| Crystal | Space group | System | Theory | Remark | Result | experimental value |
|---|---|---|---|---|---|---|
| W | I4/mmm | - | PBEsol+SOC | - | near-Fermi-level density of states (DOS, window half-width ≈ 0.4 eV) 0.758 states/eV per atom | - |
| SrPt$_2$SnSb | P2$_1$/m | - | r²SCAN | - | Im ε$_{inter}$ at ħω = 0.5 eV 43; Im ε$_{inter}$ at ħω = 0.75 eV 28; Im ε$_{inter}$ at ħω = 1 eV 25; Im ε$_{inter}$ at ħω = 1.25 eV 22; Im ε$_{inter}$ at ħω = 1.5 eV 18; Im ε$_{inter}$ at ħω = 2 eV 13 | - |
| IrGe | R-3m | - | r²SCAN | - | volume per atom 16.8 Å³ per atom | IrGe (Pnma): volume 15.37 Å³/atom (diffraction) |
| Ag$_3$Zn$_5$ | Cmmm | - | r²SCAN | - | unscreened free-electron (Drude) plasma energy 8.72 eV; minimum unscreened plasma energy over polarizations 8.47 eV; energy of the lowest-lying plasmon 10.12 eV; Q$_{LSP}$ (−ε′/ε″) at 633 nm 0.56; solar absorptance at zero transmittance 22 %; daylight transmission at 10 nm thickness 21 % | - |
| Hf$_2$NiSn | P2$_1$/m | - | r²SCAN | - | zz component of the Ni electric-field-gradient tensor in its principal axis system -3.00 ×10²¹ V/m²; EFG asymmetry parameter η at the Ni site 0.02; size of the Ni NMR quadrupolar coupling C$_Q$ 11.7 MHz; frequency of the uppermost Ni NQR line 5.87 MHz; zz component of the Sn electric-field-gradient tensor in its principal axis system 7.98 ×10²¹ V/m²; EFG asymmetry parameter η at the Sn site 0.43 | - |
| CaTi2N3 | Immm | (010) surface, 6.2 Å film | r²SCAN | - | mean nearest-neighbour distance 2.044 Å; slab thickness d between the centres of the outermost atoms 4.238 Å; smallest interatomic separation 1.896 Å | - |
| Ca2Au6Sn | P-3m1 | - | r²SCAN | - | C$_{abs}$/V of a small sphere in water (400–700 nm) 23 μm²/μm³; C$_{abs}$/V of a small sphere in water (700–1350 nm) 3.5 μm²/μm³ | - |
| Na2NdDyS4 | P2/m | - | r²SCAN | 4f levels left out | E$_{hull}$ 6 meV per atom; theoretical density 4.24 g cm⁻³ | - |
| NaBaUO4 | I4mm | - | r²SCAN+U | - | E$_{hull}$ 77 meV per atom; theoretical density 6.20 g cm⁻³ | - |
| tin(100)/tantalum carbide (110) interface | - | - | r²SCAN+rVV10 | - | separation work 2.65 J/m2; work of adhesion W$_{ad}$ (at most 2γ_metal) 1.19 J/m2; contact angle θ 0 deg; interfacial separation 2.30 Å | - |
| Sr$_2$Ca$_2$Be$_3$(SO$_4$)F$_{12}$ | P$\bar{4}$m2 | - | r²SCAN+U, scaled to measurement | - | Mn²⁺ emission energy (r2SCAN+U) 2.73 eV | - |
| 2H-YCuO2 | P63/mmc | - | r²SCAN | - | dω/dP of the highest-frequency phonon 6.7 cm-1/GPa; Gruneisen parameter of the highest phonon mode 1.13; γ$_{min}$ for phonon modes with ω ≥ 50 cm-1 -0.5; K$_0$ 124 GPa | - |
| Au$_4$InGa$_3$O$_8$ | P6$_3$/mmc | - | r²SCAN | - | total magnetic moment per atom 0.00 μB/atom | - |
| AgAuSe | P2$_1$ | - | r²SCAN+rVV10 | - | Ag-4d N(E$_F$) per eV per Ag atom 0.004; Au-5d N(E$_F$) per eV per Au atom 0.012; Se-4p N(E$_F$) per eV per Se atom 0.019 | - |
| CaPdTeO6 | P-31c | - | r²SCAN | - | clamped-ion dielectric permittivity ε(∞) 4.66; ε$_{ion}$ 5.15; RI 2.16; optical birefringence 0.504; below-gap reflectance 0.135; electronic polarizability volume 15.3 Å³ per formula unit | - |
| Mg$_2$IrSi$_2$ | P4/mbm | - | r²SCAN | - | near-Fermi-level density of states (DOS, window half-width ≈ 0.4 eV) 0.164 states/eV per atom | - |
| KMnThS$_3$ | Cmcm | - | HSE06 | - | theoretical bandgap energy 0.00 eV | - |
| Cs$_2$AgAcI$_6$ | P$\bar{3}$m1 | - | r²SCAN+rVV10 | - | zz component of the Cs electric-field-gradient tensor in its principal axis system 0.63 ×10²¹ V/m²; EFG asymmetry parameter η at the Cs site 0.00; size of the Cs NMR quadrupolar coupling C$_Q$ 0.052 MHz; frequency of the uppermost Cs NQR line 0.011 MHz; zz component of the Ag electric-field-gradient tensor in its principal axis system 3.01 ×10²¹ V/m²; EFG asymmetry parameter η at the Ag site 0.00 | - |
| KBa$_2$RhH$_8$ | P$\bar{3}$m1 | - | r²SCAN shifted to the HSE06 gap | - | ordinary refractive index at 589 nm 2.08; index of refraction along c at a wavelength of 589 nm 2.10 | - |
| Mn$_2$PdO$_6$ | P$\bar{3}$1m | - | r²SCAN+U+rVV10 | - | E$_{hull}$ 78 meV per atom; theoretical density 5.36 g cm⁻³ | - |
| RbVF3 | Pm-3m | - | r²SCAN+U and HSE06 | - | strongest infrared line wavenumber 436 cm-1; integrated IR intensity (strongest peak) 768 km/mol; combined IR intensity of all vibrational modes 1036 km/mol; highest longitudinal-optic (LO) polar mode frequency 524 cm-1 | - |
| Ba$_3$InCl$_3$F$_6$ | P6$_3$/m | - | r²SCAN | - | per-atom electron population of the occupied Ba(5p) states 6.0; occupied Ba 5p band center relative to the valence band maximum -9.90 eV; per-atom electron population of the occupied In(5s) states 0.5; occupied In 5s band center relative to the valence band maximum -5.44 eV; per-atom electron population of the occupied In(5p) states 0.6; occupied In 5p band center relative to the valence band maximum -3.92 eV | - |
| Ag2P2O7 | C2/c | - | r²SCAN | - | phonon cut-off frequency ν$_{max}$ 1169 cm-1; maximum longitudinal phonon frequency at the Gamma point 1169 cm-1; average phonon frequency ⟨ω⟩ 454 cm-1; Debye temperature θ$_D$ from the average phonon frequency 871 K; largest frequency gap in the phonon band structure 140 cm-1; phonon zero-point energy E$_{ZP}$ 84.5 meV per atom | - |
| In$_7$Sn$_3$ | C2/m | - | r²SCAN | - | Im ε$_{inter}$ at ħω = 0.5 eV 188; Im ε$_{inter}$ at ħω = 0.75 eV 133; Im ε$_{inter}$ at ħω = 1 eV 78; Im ε$_{inter}$ at ħω = 1.25 eV 50; Im ε$_{inter}$ at ħω = 1.5 eV 38; Im ε$_{inter}$ at ħω = 2 eV 21 | - |
| Tm2SiO5 | P21/c | - | r²SCAN | 4f levels left out | theoretical dE_g/d ln V -4.88 eV | - |
| BaGa$_2$O$_3$S(110) surface | Imm2 | outermost layer O, subsurface O and BaGa$_2$, from the bulk band edges | r²SCAN | - | surface ionization potential 6.69 eV | - |
| C$_8$H$_{10}$O$_3$ | P2$_1$ | - | HSE06 | - | theoretical bandgap energy 3.43 eV | - |
| RhSbS$_3$ | Pnma | antisite Sb on the S sublattice, site 4c at 0.5 0.25 0.6 | r²SCAN with HSE06 band edges | - | acceptor ionization energy (0/-) 0.03 eV; (0/-) defect level below the bottom of the conduction band 1.22 eV | - |
| RbLaO$_2$ | R$\bar{3}$m | La_Rb + Rb_La antisite pair, charge: 0 | r²SCAN | - | ΔE for site exchange of a nearby atom pair 2.22 eV | - |
| ThHfN$_2$Se | P2$_1$/m | - | r²SCAN | - | ΔE$_f$ -2.00 eV/atom | - |
| CsPuVI6 | P312 | - | r²SCAN+U | - | size of the V NMR quadrupolar coupling C$_Q$ 0.245 MHz; frequency of the uppermost V NQR line 0.049 MHz; zz component of the I electric-field-gradient tensor in its principal axis system -19.2 ×10²¹ V/m²; EFG asymmetry parameter η at the I site 0.44; size of the I NMR quadrupolar coupling C$_Q$ 320 MHz; frequency of the uppermost I NQR line 92.6 MHz | - |
| CdV$_2$O$_6$ | P$\bar{3}$1m | - | PBEsol | - | volume per atom 11.1 Å³ per atom | CdV2O6 (C2/m): volume 12.01 Å³/atom (diffraction) |